Simulation summary

With r²SCAN, we obtain for AlFeNiRu in F-43m, #216 a real part of the dielectric function at 633 nm of 8.7 and a dielectric loss factor ε″ at 633 nm wavelength of 27.
Calculations on Ba2Sr in Cm, #8 with r²SCAN yield a product of resistivity and electron mean free path along the least favourable axis of 147 ×10⁻¹⁶ Ω m² and a spin polarization of the current of 37 %.
Calculations on ZnTiO3 in R-3c with r2SCAN+rVV10 yield a magnetic moment of 0.00 μB per atom.
Calculations on CuIn3La3Pd2 in P-62m, #189 with r²SCAN yield a CIE 1976 lightness of 79, a CIE 1976 a* coordinate of -1, a b* value of 8 and a chroma C* of 8.
With r2SCAN+rVV10, we obtain for AsBrCF6NS3 in P-1, #2 a N 2p electron count per atom (filled states) of 3.3, a centroid of the occupied N 2p PDOS (E_VBM = 0) of -4.54 eV, a S 3p electron count per atom (filled states) of 3.5, a centroid of the occupied S 3p PDOS (E_VBM = 0) of -4.29 eV, a Br 4p electron count per atom (filled states) of 4.8 and a centroid of the occupied Br 4p PDOS (E_VBM = 0) of -2.65 eV.
Calculations on rock-salt GaN in Fm-3m with MACE-MPA-0 (machine-learned potential) yield a formation enthalpy of -0.03 eV per atom. In experiments on GaN (P63mc), the formation enthalpy is -160 kJ/mol, or -0.81 eV/atom (298 K, thermochemical tables).
Calculations on La2SeSn in P4/mmm, #123 with PBEsol yield a N(E) within ~0.2 eV of E_F of 0.288 states/eV per atom, an average electron speed at the Fermi level of 4.308 10⁵ m/s, a VRH shear modulus G of 31.39 GPa, a modulus of elasticity (Hill average) of 80.15 GPa, a C11 of 95.27 GPa and a C12 of 66.45 GPa.
Calculations on Rh2Zn3 in P4/m, #83 with r²SCAN yield an absorptive part of the interband relative permittivity at 0.5 eV of 43, an absorptive part of the interband relative permittivity at 0.75 eV of 27, an absorptive part of the interband relative permittivity at 1 eV of 27, an absorptive part of the interband relative permittivity at 1.25 eV of 28, an absorptive part of the interband relative permittivity at 1.5 eV of 25 and an absorptive part of the interband relative permittivity at 2 eV of 19.
With r²SCAN, we obtain for In2Pd8V in C2/m, #12 an average Bader charge of V of 1.27 e, an average Bader charge of Pd of -0.35 e and an average Bader charge of In of 0.76 e.
Calculations on MnFe5Si4 in R-3m with r²SCAN yield an average volume per atom of 10.4 Å3/atom.
Calculations on Ca2HfTiO6 in I4/m (at 6 GPa) with PBE0 yield a theoretical energy band gap of 5.42 eV.
Calculations on AlCl4Hg2Tl in P1, #1 with r2SCAN+rVV10 yield an average volume per atom of 28.4 Å3/atom.
With r2SCAN+rVV10, we obtain for Br6KPb2Tl in R3, #146 an average volume per atom of 37.3 Å3/atom.
Calculations on MgO4PdZn in Imma, #74 (absolute temperature 300 K) with r²SCAN yield a frequency at 50% cumulative lattice thermal conductivity for 100 nm grains of 100 1/cm and a frequency at 90% cumulative lattice thermal conductivity for 100 nm grains of 281 1/cm.
With r²SCAN, we obtain for Ca2Pd2Zn in Immm, #71 a bulk modulus B of 69 GPa.
With CHGNet 0.3.0 (machine-learned potential), we obtain for AgGa3PdRhY3 in P-6, #174 (ε_[11-20] = -1.5%, uniaxial) a strain energy per atom of 0.229 meV atom⁻¹ and a σ (uniaxial, tension positive) of -0.212 GPa.
Calculations on In4AsPSb2 in I-4 with r²SCAN yield a VRH shear modulus G of 26.77 GPa, a modulus of elasticity (Hill average) of 68.58 GPa, an energy of mixing ΔE_mix (reference states: In2PSb and In2AsSb, both in space group I-42d) of 0.771 meV atom⁻¹, a Poisson's ratio from the Hill-averaged bulk and shear moduli of 0.281, a hardness (Vickers, empirical estimate) of 4.042 GPa and a polycrystalline longitudinal sound velocity of 4.021 km s⁻¹.
With r2SCAN+rVV10, we obtain for Ba2NpSnS6 in P21/c a ΔE_hull of 37 meV atom⁻¹, an E_coh per atom of 4.86 eV per atom, a density of 5.23 g/cm3 and a DFT+SOC formation energy of -1.725 eV per atom.
Calculations on monolayer phosphorene on Sc(0001) with r2SCAN+rVV10 (remark: the sheet didn't stay whole) yield an unrelaxed work of separation W_sep of 3.674 J/m^2, an interfacial spacing of 1.978 Å, a work function Φ of the contact of 3.699 eV and a ΔE_vac on adding the sheet of 0.922 eV.
Calculations on B15Na in Imma, #74 with r²SCAN yield a formation enthalpy of -0.08 eV per atom.
With PET-OMAD-S (machine-learned potential), we obtain for SrLaCu2Al12 in I4/mmm a lowest zone-center optical phonon frequency (negative if imaginary) of 37.60 1/cm.
With r2SCAN with HSE06 band edges, we obtain for oxygen replacing phosphorus in P10Zn7 in Fdd2, #43 (Wyckoff position 16b at (0.08, 0.25, 0.21), most favourable chemical potential limit for the defect) a formation energy E_f of the defect with charge +1 for a Fermi level at the top of the valence band of 0.73 eV, a formation energy E_f of the defect with charge 0 for a Fermi level at the top of the valence band of 2.48 eV and a formation energy E_f of the defect with charge -1 for a Fermi level at the top of the valence band of 3.72 eV.
With r2SCAN with HSE06 band edges, we obtain for nitrogen replacing oxygen in Bi2O3 in P21/c, #14 (site 4e, (x, y, z) = (0.22, 0.05, 0.34), μ limit with the lowest defect E_form) (remark: further charges may be stable) a formation energy E_f of the defect with charge +3 for a Fermi level at the top of the valence band of -0.01 eV, a formation energy E_f of the defect with charge +2 for a Fermi level at the top of the valence band of 1.24 eV, a formation energy E_f of the defect with charge +1 for a Fermi level at the top of the valence band of 2.32 eV, a formation energy E_f of the defect with charge 0 for a Fermi level at the top of the valence band of 3.58 eV and a formation energy E_f of the defect with charge -1 for a Fermi level at the top of the valence band of 4.27 eV.
With GFN1-xTB (tight binding), we obtain for Cu8Ga in I4/mmm, #139 a lowest zone-center optical phonon frequency (negative if imaginary) of 20.77 1/cm.